Calculated properties

Cd3MgS2Se2 (space group #42) by DFT-PBEsol (remark: without LO-TO splitting) → highest-frequency Γ mode without LO–TO splitting 325 cm⁻¹
InSbSe (space group #6) by r2SCAN + SOC (remark: The undoped crystal's own electrons and holes change the coefficient by 10 μV/K or more up to 10¹⁸ per cm³ at 900 K, and the second set's often at heavier doping and lower temperature too. Those values hang on the gap, and on giving electrons and holes the same relaxation time. r2SCAN usually makes a gap too narrow. HSE06 gives these bands a gap of 1.30 eV) → intrinsic Seebeck coefficient along the direction of highest electrical conductivity at 600 K -37 μV/K, intrinsic Seebeck coefficient along the direction of highest electrical conductivity at 900 K -11 μV/K, thermoelectric power of the undoped crystal along its second-best conducting axis at 600 K -360 μV/K, thermoelectric power of the undoped crystal along its second-best conducting axis at 900 K -278 μV/K, thermopower S at 600 K (undoped, direction of third-highest electrical conductivity) -510 μV/K, thermopower S at 900 K (undoped, direction of third-highest electrical conductivity) -366 μV/K
CdHgTe2 (space group Pmc21) by DFT (LDA) → average volume per atom 33.4 Å³/atom
Ba2GaNbO6 (space group #225) by HSE06+BSE → binding energy of the lowest zero-momentum exciton 0.833 eV, BSE refractive index at 589 nm 2.264
As4Ba3Mn4Te4Zn3 (space group #119) by r2SCAN+rVV10 → compression modulus 50 GPa
Cu2GaLa3 (space group #65) by DFT-r2SCAN → Re(ε) at 633 nm -4.3, Im(ε) at 633 nm 20
CuSn2Y (space group #63) by DFT-r2SCAN → magnetic moment per atom 0.00 μB per atom
C5NbZr5 (space group #12), (001) facet, Zr-terminated, with ZrC beneath and, on the other side, ZrC-terminated, with ZrC and NbC beneath by DFT-r2SCAN → surface energy averaged over both terminations 2.32 J/m2, tensile surface stress averaged over both faces and all in-plane directions 1.3 N/m
AsInS3 (space group #36), As vacancy (V_As), in the growth environment that most promotes this defect by r2SCAN+rVV10 with HSE06 band edges (remark: further charges may be stable) → E_form (E_F at midgap) 0.42 eV
PuAl3 (space group Pm-3m) by DFT-r2SCAN → mass density 7.00 g/cm^3; vs experimental value: density = 6.862 g/cm³ (cubic, form stable above 1483 K, X-ray density)
Cs2ScInBr6 (space group R-3) by DFT-PBEsol → total (electronic + ionic) dielectric constant 13.9
hexagonal GaN (11-20)/MgNb2O6 (100) heterostructure by r2SCAN+rVV10 with HSE06 band edges → valence-band offset (film minus the substrate) 1.99 eV, conduction-band offset (film minus the substrate) 0.01 eV
N7Zr8 (space group #12) by DFT-r2SCAN → C11 404 GPa, C12 142 GPa, C13 163 GPa, C22 408 GPa, C23 159 GPa, C33 394 GPa
YAB (YAl3(BO3)4) (space group R32), (11-23) surface, ending in 3 O over B, from the bulk band edges by DFT-HSE06 → surface electron affinity χ 1.07 eV
α-tungsten monoboride (space group #141) by HSEsol → average volume per atom 10.1 Å³/atom; vs experimental value: volume = 10.27 Å³/atom (diffraction)
As4Ba3 (space group #43) by r2SCAN+rVV10 shifted to the HSE06 gap → computed offset of the absorption onset above the band gap 0.31 eV, direct absorption onset at α = 10 μm⁻¹ 1.86 eV, α at 589 nm (direct transitions only) 22 per μm, photovoltaic efficiency limit of a 0.5 μm film from direct optical transitions 24.5 %
V12WN3 (space group P-1) by DFT-r2SCAN → magnetic moment per atom 0.00 μB per atom
zinc-blende Si0.5Ge0.5, O-O pair (O_i–O_i), ordered alloy phase by DFT-HSE06 → binding energy for O_i⁰ + O_i⁰ -> (O_i-O_i)⁰ (positive if bound) 0.58 eV
Ga3AlN4 (space group P3m1), +1.6% uniaxial strain along [0001], other dimensions held by DFT-PBEsol → hole conductivity effective mass (directional harmonic mean) 0.584 m0, strain energy per atom 3.257 meV atom⁻¹, uniaxial stress σ (positive in tension) 6.004 GPa
Br2Tl (space group #52) by r2SCAN+rVV10 → distance to the convex hull 1 meV atom⁻¹, cohesive energy per atom 2.49 eV atom⁻¹, mass density 5.73 g/cm^3, E_form (SOC) -0.678 eV atom⁻¹
BaF8SrZn2 (space group #82) by DFT-r2SCAN → total (electronic + ionic) dielectric constant 11.3
β-CoGa, under 15 GPa by DFT-PBEsol → N(E) within ~0.2 eV of E_F 0.637 states/eV per atom, average Fermi velocity 2.814 10⁵ m/s
CrF3 (space group C2/m) by r2SCAN + SOC → magnetocrystalline anisotropy constant 0.15 MJ/m³, MAE 0.045 meV per magnetic atom, total spin magnetisation (μ₀M_spin) 0.71 T
GaLa3Zn2 (space group #65) by DFT-r2SCAN → 5d-projected electron count per La site in the occupied bands 2.5, E_F-referenced center of mass of the occupied La 5d partial DOS -1.61 eV, 4f-projected electron count per La site in the occupied bands 0.2, E_F-referenced center of mass of the occupied La 4f partial DOS -0.92 eV, 3d-projected electron count per Zn site in the occupied bands 9.9, E_F-referenced center of mass of the occupied Zn 3d partial DOS -7.17 eV